{"compound": "NpRh2Ge2", "space_group": "I4/mmm", "system": "(001) surface, ending in Ge over 2 Rh", "method": "r²SCAN", "work function Φ [eV]": 4.6}
{"compound": "KMnF3", "space_group": "Imma", "method": "r²SCAN+U", "mean net atomic charge of K from Bader analysis [e]": 0.90, "mean net atomic charge of Mn from Bader analysis [e]": 1.64, "mean net atomic charge of F from Bader analysis [e]": -0.85}
{"compound": "LaZrTe3", "space_group": "C2/m", "system": "neutral Te vacancy (3-fold site), 30-atom cell, from the pure elements", "method": "r²SCAN", "formation energy [eV]": 3.7}
{"compound": "Na3MoN3", "space_group": "Cc, #9", "method": "r²SCAN", "electron effective mass perpendicular to the bc plane [mₑ]": 0.44, "electron effective mass me* along the b direction [mₑ]": 1.5, "electron effective mass along c [mₑ]": 1.7}
{"compound": "Cu(BF4)F", "space_group": "C2/c, #15", "method": "r²SCAN", "energy above hull (E_hull) [meV/atom]": 0.0, "atomisation energy per atom [eV per atom]": 4.60, "ρ_calc [g/cm^3]": 3.29}
{"compound": "Mg3In2S6", "space_group": "P-3m1", "method": "r²SCAN", "net magnetization [Bohr magnetons per atom]": 0.0}
{"compound": "ThPt2Ge2", "space_group": "P4/nmm, #129", "method": "r²SCAN", "optical dielectric constant (real part, 633 nm)": 1.8, "imaginary permittivity ε″ at 633 nm": 17}
{"compound": "KBBr3", "space_group": "P21/c", "method": "r²SCAN+rVV10", "mean K Bader volume [Å3]": 21.5, "mean B Bader volume [Å3]": 5.7, "mean Br Bader volume [Å3]": 36.4}
{"compound": "Y3Mg3IrPd2", "space_group": "P-62m, #189", "method": "r²SCAN", "C_abs/V of a small sphere in water (400–700 nm) [μm²/μm³]": 22, "C_abs/V of a small sphere in water (700–1350 nm) [μm²/μm³]": 5.4}
{"compound": "Ca2V2O7 (calcium pyrovanadate)", "space_group": "P-1, #2", "method": "r²SCAN", "E_f [eV per atom]": -3.0, "experimental value": "formation enthalpy -3083 kJ/mol (298 K, Kubaschewski's thermochemical tables)"}
{"compound": "ErCrCoSi2", "space_group": "P4/mmm, #123", "method": "PBEsol+DMFT at 600 K with a fixed double counting", "remark": "4f levels left out", "proportion of states on the magnetic ions at the poorer edge of the DMFT band gap, defined as 0 if the gap is absent or set by a broad band [%]": 0.00}
{"compound": "LiAlAs2O7", "space_group": "C2, #5", "system": "at T = 300 K", "method": "r²SCAN", "lattice contribution to the thermal conductivity parallel to a [W/m·K]": 5.0, "lattice thermal conductivity along the b axis [W/m·K]": 4.5, "phonon thermal conductivity parallel to c [W/m·K]": 6.0}
{"compound": "Cs2KNp2O7", "space_group": "P-1", "method": "r²SCAN+U", "energy above hull (E_hull) [meV/atom]": 31, "ρ_calc [g/cm^3]": 6.65}
{"compound": "C13H10Br2FNO", "space_group": "P-1, #2", "method": "r²SCAN+rVV10 shifted to the HSE06 gap", "RI (long-wavelength limit)": 1.83, "electronic dielectric constant": 3.34, "optical constant n at 589 nm": 1.91, "optical birefringence (λ → ∞)": 0.217, "optical birefringence at 589 nm": 0.255, "Abbe number (νd)": 12}
{"compound": "Hf5Zn", "space_group": "P4/mmm, #123", "method": "r²SCAN", "CIELAB lightness L*": 77, "a*": -1, "CIE b*": 4, "chroma in the CIE L*a*b* colour space": 4}
{"compound": "Mo2Ru7Co3", "space_group": "Pm, #6", "method": "HSE", "remark": "doubtful: the cells may be in different spin or electronic states, so their differences needn't come from the stated change", "net magnetization [Bohr magnetons per atom]": 0.4}
{"compound": "LaVN3", "space_group": "P1, #1", "method": "r²SCAN", "remark": "signs depend on the cell's orientation", "piezoelectric modulus e21 [C/m2]": 0.79, "piezoelectric modulus e22 [C/m2]": 2.34, "piezoelectric modulus e23 [C/m2]": 0.47, "piezoelectric modulus e24 [C/m2]": -0.42, "piezoelectric modulus e25 [C/m2]": -0.33, "piezoelectric modulus e26 [C/m2]": -0.57}
{"compound": "K3CeBi2Te6", "space_group": "C2/m, #12", "method": "r²SCAN+rVV10", "average electron effective mass [mₑ]": 12.00}
{"compound": "HfZr6In5", "space_group": "P2/m, #10", "method": "r²SCAN", "E_f [eV per atom]": -0.3}
{"compound": "Ca2SiS4 (calcium thiosilicate)", "space_group": "Ama2, #40", "method": "r²SCAN", "energy separation ΔE to the next valence band [eV]": 0.06}
{"compound": "Sr3MgAl", "space_group": "Cmcm, #63", "method": "r²SCAN", "density of states at the Fermi level [per eV per atom]": 0.69}
{"compound": "4H-SiC", "space_group": "P63mc", "system": "Sr on Si's site, site 2a at 0 0 0", "method": "HSE", "zero-phonon line (ZPL) for hole capture at q = -2 [eV]": 1.81, "lattice relaxation energy for hole capture by the -2 charge state [eV]": 0.44, "mean phonon energy ħω for hole capture at q = -2 [meV]": 62, "Huang–Rhys factor (lower bound) for hole capture in the -2 charge state": 7.2, "classical barrier ΔEb for non-radiative hole capture in the -2 charge state [eV]": 1.05, "photoluminescence peak energy for radiative recombination of a valence-band hole with the defect in charge state -2 [eV]": 1.36}
{"compound": "Y2CTe", "space_group": "R3m, #160", "method": "r²SCAN", "interband contribution to ε2 at 0.5 eV": 0.23, "interband contribution to ε2 at 0.75 eV": 5.3, "interband contribution to ε2 at 1 eV": 5.8, "interband contribution to ε2 at 1.25 eV": 6.7, "interband contribution to ε2 at 1.5 eV": 7.8, "interband contribution to ε2 at 2 eV": 10}
{"compound": "CdAl4As4S", "space_group": "R3m, #160", "method": "r²SCAN", "EFG tensor eigenvalue Vzz for Cd [×10²¹ V/m²]": -9.42, "EFG asymmetry parameter η at the Cd site": 0.00, "EFG tensor eigenvalue Vzz for S [×10²¹ V/m²]": 2.82, "EFG asymmetry parameter η at the S site": 0.00, "absolute value of eQV_zz/h at the sulfur nucleus [MHz]": 4.72, "S NQR frequency ν_NQR (highest line) [MHz]": 2.36}